HSE06 run on Ba1 Mn2 O3 [Immm, No. 71] finished: volume per atom = 14.1 A^3/atom [experiment: volume 14.23 Å³/atom (diffraction)]
WC run on Li2HgGeS2Te2 [Fmm2] finished: volume per atom = 25.1 A^3/atom
r2SCAN run on Sr2PtZn [P21/m] finished: volume per atom = 28.6 A^3/atom
r2SCAN run on WAl2 [P6422] finished: volume per atom = 15.2 A^3/atom